| Compound | Space group | Case | experimental value | Functional | Remark | Result |
|---|---|---|---|---|---|---|
| SrCuAs | P6_3/mmc | compare: mixture | - | DFT-LDA | - | V0 (LDA) 20.86 Å3/atom; LDA formation energy -0.847 eV/atom |
| Ni3CdZn2 | P4/mmm | compare: mixture | - | DFT-LDA | - | V0 (LDA) 11.97 Å3/atom; LDA formation energy -0.190 eV/atom |
| BaCu2Sn2 | C2/m | compare: mixture | - | DFT-LDA | - | V0 (LDA) 22.39 Å3/atom; LDA formation energy -0.387 eV/atom |
| PdAuSn8 | C222 | compare: mixture | - | DFT-LDA | - | V0 (LDA) 23.54 Å3/atom; LDA formation energy -0.193 eV/atom |
| Os2TiGa | Fm-3m | compare: mixture | - | DFT-LDA | - | V0 (LDA) 13.71 Å3/atom; LDA formation energy -0.376 eV/atom |
| Mg5Ir2Pt | I4_1/amd | compare: mixture | - | DFT-LDA | - | V0 (LDA) 15.27 Å3/atom; LDA formation energy -0.431 eV/atom |
| ScFe2Si2 | I4/mmm | compare: elements | ScFe2Si2 (Pbcm): volume = 13.44 Å³/atom (diffraction) | DFT-LDA | - | V0 (LDA) 13.17 Å3/atom; LDA formation energy -0.695 eV/atom; maximum atomic moment m_max within the LDA 0.00 μ_B |
| Ge2SiO6 | C2 | compare: mixture | - | DFT-LDA | - | V0 (LDA) 12.67 Å3/atom; LDA formation energy -2.284 eV/atom |
| NaGaTi2O6 | Amm2 | compare: mixture | - | DFT-LDA | - | V0 (LDA) 11.58 Å3/atom; LDA formation energy -2.852 eV/atom |
| Ca2BiF7 | Imm2 | compare: mixture | - | DFT-LDA | - | V0 (LDA) 12.15 Å3/atom; LDA formation energy -3.542 eV/atom |
| Pr5Pt3Au | P63/mcm | compare: mixture | - | DFT-LDA | 4f levels left out | V0 (LDA) 24.48 Å3/atom; LDA formation energy -0.749 eV/atom |
| TaBe2B2 | I4/mmm | compare: mixture | - | DFT-LDA | - | V0 (LDA) 8.29 Å3/atom; LDA formation energy -0.439 eV/atom |
| InHf2NbO8 | P1 | compare: mixture | - | DFT-LDA | - | V0 (LDA) 11.15 Å3/atom; LDA formation energy -3.192 eV/atom |
| Pd2Cu2Zn3Sn | R-3m | compare: mixture | - | DFT-LDA | - | V0 (LDA) 13.74 Å3/atom; LDA formation energy -0.276 eV/atom |
| ZrSe2S | Pnma | compare: elements | - | DFT-LDA | - | V0 (LDA) 21.19 Å3/atom; LDA formation energy -1.199 eV/atom |
| Hf2Pd3 | P4/mmm | compare: mixture | - | DFT-LDA | - | V0 (LDA) 17.19 Å3/atom; LDA formation energy -0.680 eV/atom |
| Zr2AlN MAX phase | - | compare: mixture | - | DFT-LDA | - | V0 (LDA) 15.77 Å3/atom; LDA formation energy -1.303 eV/atom |